Computed values

Calculations on rhombohedral Na₄UPu₃Se₈ (R3̄m) with r²SCAN+rVV10 yield a sizes of spin moments (with spin-orbit coupling, U) of 2.38 μB, a sizes of spin moments (with spin-orbit coupling, Pu) of 4.71 μB and a net spin moment (with spin-orbit coupling) of 17.45 μB per formula unit. Calculations on Ti4Fe2O (Fd-3m) with r2SCAN meta-GGA yield an interband ε2 (3 eV) of 19 and an interband ε2 (5 eV) of 8.3. With r²SCAN+U, we obtain for monoclinic Li₄Ni₃Mn(PO₄)₄ (Pm) a shear modulus of 61 GPa and a Young's modulus of 153 GPa. With HSE06 hybrid DFT, we obtain for orthorhombic BaAg₂Te₂ (Pnma) a calculated band gap of 1.5 eV. Calculations on hexagonal Rb₂MnF₆ with r²SCAN+U yield a hole mass (in the ab plane) of 38 m_e. With SevenNet-0 (machine-learned potential), we obtain for tetragonal LaYRu₂Si₂ (P4mm) a formation energy of -0.8 eV/atom. With r2SCAN meta-GGA, we obtain for monoclinic Hf₂ZrNi₃PdAs₄ (Pm) a states at the Fermi level of 0.13 per eV per atom. With DFT-LDA, we obtain for trigonal Nb₂PtS₄Se₂ (P3m1) a volume of 19 Å³/atom. With r2SCAN meta-GGA, we obtain for tetragonal VAgAu₆ (P4/mmm) a formation energy of 0.0 eV/atom. Calculations on Ca on amorphous HfO2 with r²SCAN with HSE06 band edges (remark: a learned potential made the glass; doubtful) yield a hole barrier of 4.649 eV. Calculations on orthorhombic HoIrSi (Pnma) with r2SCAN meta-GGA yield a bulk modulus of 159 GPa. Calculations on monoclinic Sr₂CeCu₂Se₅ (C2/m) with r2SCAN meta-GGA yield a mean Bader basin volume (Sr) of 19.6 Å³, a mean Bader basin volume (Ce) of 19.2 Å³, a mean Bader basin volume (Cu) of 14.4 Å³ and a mean Bader basin volume (Se) of 32.0 Å³. With r2SCAN meta-GGA, we obtain for hexagonal Ti₆GaSb₂ (P6̄2m) a unscreened plasma energy of free electrons of 1.77 eV, a least unscreened plasma energy over polarisations of 1.31 eV, a lowest plasmon of 17.44 eV, a sunlight absorbed by an opaque piece of 45 %, a daylight through a 10 nm film of 29 % and a width of hyperbolic range of 0.00 eV. With DFT (PBEsol), we obtain for tetragonal CsNaOsO₄ (I4̄) (uniaxially strained by +2% along [001]) an energy relative to the unstrained cell of 0.355 meV/atom and a uniaxial stress, positive in tension of 0.333 GPa. Calculations on tetragonal WRu₃ (100) (I4/mmm) (7.6 Å thick) with r2SCAN meta-GGA yield a mean distance to the nearest neighbour of 2.571 Å, a distance between the film's outermost nuclei of 5.642 Å and a shortest distance between two atoms of 2.541 Å. With HSE06 hybrid DFT, we obtain for delafossite CuInO₂ (R3̄m) (uniaxially strained by +0.75% along [112̄0]) a volume of 14 Å³/atom. When unstrained CuInO2 (R-3m) is measured, the volume is 13.60 Å³/atom (diffraction). Calculations on monoclinic Ba₂Pd(PO₄)₂ (C2/m) with HSE06 hybrid DFT yield a calculated band gap of 3.6 eV. Calculations on trigonal Mn₄Nb₂O₉ (P3̄c1) (at the r2SCAN+D4 geometry) with HSE06 hybrid DFT (remark: on the structure from r²SCAN+D4) yield an electronic permittivity of 4.75. Calculations on La₂O₃ (110) (Ia3̄)/Pd (110) (Fm3̄m) with r²SCAN+rVV10 (remark: this method missed its lab check) yield a static permittivity of the film along the normal of 16.7. With r2SCAN meta-GGA, we obtain for TcRh (P-6m2) a phonon-limited resistivity at 300 K along the best direction of 9.47 μΩ cm. With r²SCAN+rVV10, we obtain for triclinic IrMo₃Te₅ (P1) a volume of 28 Å³/atom. Calculations on monoclinic CdHf(PO₄)₂ (C2/m) with r²SCAN shifted to the HSE06 gap yield a refractive index at long wavelengths of 1.72, an electronic permittivity of 2.95, a refractive index at 589 nm of 1.73, a birefringence at long wavelengths of 0.053, a birefringence at 589 nm of 0.056 and a Abbe number of 58. With PET-OMat-S (machine-learned potential), we obtain for In2AlSe4 (I-4) an energy relative to the I-42m order of 11.72 meV/atom. Calculations on tetragonal Rh₂MnGe (P4/mmm) with r2SCAN meta-GGA yield an absorption of a small sphere in water (400 to 700 nm) of 12 μm²/μm³ and an absorption of a small sphere in water (700 to 1350 nm) of 5.4 μm²/μm³.